formula, space group, case, lab value, theory, remark, result
Li2CuO2, C2/m, -, -, r²SCAN0, doubtful, calculated maximum gap around the Fermi energy 4.468 eV
copper metasilicate, "Pmma, no. 51", "substitutional bismuth on the silicon site, site fraction 1/6", "undoped CuSiO3 (dehydrated dioptase, R-3): band gap 3.52 eV (powder, 300 K, UV-VIS reflectance)", HSE06, not the ground state; doubtful, calculated maximum gap around the Fermi energy 1.479 eV
Al7NAs6, R3, "Hg substituting for Al (site 1 of 3), 1 in 21", -, HSE06, -, calculated maximum gap around the Fermi energy 1.901 eV; calculated HOMO-LUMO gap 0.000 eV
GaAl3As4, R3m, "neutral As vacancy (site 6 of 8), 48-atom cell", "undoped Ga0.25Al0.75As (alloy, F-43m): band gap 2.0 eV (300 K, indirect, Schottky barrier photoresponse)", HSE03, doubtful, calculated maximum gap around the Fermi energy 0.537 eV; total spin magnetic moment of the cell 1 μB; highest spin magnetic moment among all atomic sites 0.104 μB
Al4PAs3, Pmn21, "Ti substituting for Al (site 3 of 4), 1 in 16", -, PBEsol, doubtful, calculated maximum gap around the Fermi energy 0.656 eV; calculated HOMO-LUMO gap 0.000 eV
AlGaB2P4, "Pm, no. 6", -, -, r²SCAN0, -, calculated maximum gap around the Fermi energy 2.005 eV; calculated HOMO-LUMO gap 2.005 eV
SnZnO2, Pm, "neutral Zn interstitial, 32-atom cell", -, HSE06, -, calculated maximum gap around the Fermi energy 1.119 eV; calculated HOMO-LUMO gap 1.119 eV
Ti2Fe3Sb2, R3m, -, -, HSE06, -, calculated maximum gap around the Fermi energy 1.736 eV; calculated HOMO-LUMO gap 1.736 eV
Al3In3P5Sb, "Cm, no. 8", -, -, TASK, -, calculated maximum gap around the Fermi energy 1.751 eV; calculated HOMO-LUMO gap 1.751 eV
ordered Mg0.5Cd0.5Se, "P-4m2, no. 115", "substitutional arsenic on the selenium site, site fraction 1/16", -, DD-RSH-CAM, doubtful, calculated maximum gap around the Fermi energy 1.469 eV
Cd3Ga2GeO8, Cm, "neutral O vacancy (site 2 of 8), 28-atom cell", -, DD-r²SCANH, -, calculated maximum gap around the Fermi energy 1.976 eV; calculated HOMO-LUMO gap 1.976 eV
chalcopyrite zinc germanium arsenide, -, -, "band gap 1.16 eV (thermal gap, extrapolated to 0 K, conductivity)", DD-RSH-CAM, -, calculated maximum gap around the Fermi energy 1.024 eV; calculated HOMO-LUMO gap 1.024 eV
YVO3, Pnma, "H substituting for O (4-fold site), 1 in 24", "undoped YVO3 (orthorhombic perovskite, G-type spin and C-type orbital order, Pnma): band gap 1.5 eV (single crystal, 10 K, reflectivity with Kramers-Kronig analysis)", HSE06, doubtful, calculated maximum gap around the Fermi energy 0.982 eV
Ba2CdBi2, Cmc21, "neutral Cd vacancy, 30-atom cell", -, HSE06, -, calculated maximum gap around the Fermi energy 0.468 eV; calculated HOMO-LUMO gap 0.000 eV
lanthanum niobate, "P2_1, no. 4", "neutral oxygen monovacancy (site 1 of 4), supercell size: 24 atoms", "undoped LaNbO4 (monoclinic fergusonite, C2/c): band gap 4.35 eV (powder, UV-vis diffuse reflectance)", SCAN+rVV10, -, calculated maximum gap around the Fermi energy 2.796 eV; calculated HOMO-LUMO gap 0.498 eV
V2Ag2MgBaO8, "P-3, no. 147", "substitutional zirconium on the vanadium site, with 25% zirconium", -, HSE06, -, calculated maximum gap around the Fermi energy 2.450 eV; calculated HOMO-LUMO gap 1.086 eV; total spin magnetic moment of the cell 1 μB; highest spin magnetic moment among all atomic sites 0.435 μB